PET-OMat-S (machine-learned potential) run on Co4Al3 (space group #139) (remark: without LO-TO splitting) finished: highest Γ-point phonon frequency = 359 cm⁻¹
r2SCAN run on MgTi3N (space group Pm-3m) (remark: without LO-TO splitting) finished: highest Γ-point phonon frequency = 605 cm⁻¹
r2SCAN run on BaCuMgF7 (space group #14) (remark: without LO-TO splitting) finished: highest Γ-point phonon frequency = 571 cm⁻¹
PBEsol run on LiLaAg2 (space group #166) (remark: without LO-TO splitting) finished: highest Γ-point phonon frequency = 368 cm⁻¹
PBEsol run on Hf2N2S (space group #194) (remark: without LO-TO splitting) finished: highest Γ-point phonon frequency = 634 cm⁻¹
PET-OMat-S (machine-learned potential) run on ordered Ta1.5Nb0.5W (space group #123) (remark: without LO-TO splitting) finished: highest Γ-point phonon frequency = 200 cm⁻¹
HSE06 run on Sc2ZrN3 (space group Immm), -1% uniaxial strain along [010] (remark: without LO-TO splitting) finished: highest Γ-point phonon frequency = 560 cm⁻¹
r2SCANh run on NaNbO2F2 (space group #4) (remark: without LO-TO splitting) finished: highest Γ-point phonon frequency = 936 cm⁻¹
r2SCAN run on Ca2NiPd (space group #225), at the lattice parameters of Ca2PtPd (remark: without LO-TO splitting) finished: highest Γ-point phonon frequency = 216 cm⁻¹
r2SCAN run on MgCdSTe (space group #160) (remark: without LO-TO splitting) finished: highest Γ-point phonon frequency = 268 cm⁻¹
PET-OMAD-S (machine-learned potential) run on Ca4MgSe5 (space group R-3m) (remark: without LO-TO splitting) finished: highest Γ-point phonon frequency = 282 cm⁻¹
PBEsol run on Al2CO (space group R-3m), +0.75% biaxial strain in the (10-10) plane (remark: without LO-TO splitting) finished: highest Γ-point phonon frequency = 746 cm⁻¹
LDA run on InTlCl6 (space group #148) (remark: without LO-TO splitting) finished: highest Γ-point phonon frequency = 284 cm⁻¹
rVV10 run on lithium phosphate (Li3PO4) (space group #164) (remark: without LO-TO splitting) finished: highest Γ-point phonon frequency = 985 cm⁻¹ [lab value: Li3PO4 (Pnma): highest zone-centre phonon = 1153 cm⁻¹ (powder, infrared absorption)]
EAM (force field) run on Co4Ag (space group #166) (remark: without LO-TO splitting) finished: highest Γ-point phonon frequency = 298 cm⁻¹
HSE06 run on MnFePtGa (space group #216) (remark: doubtful; without LO-TO splitting) finished: highest Γ-point phonon frequency = 261 cm⁻¹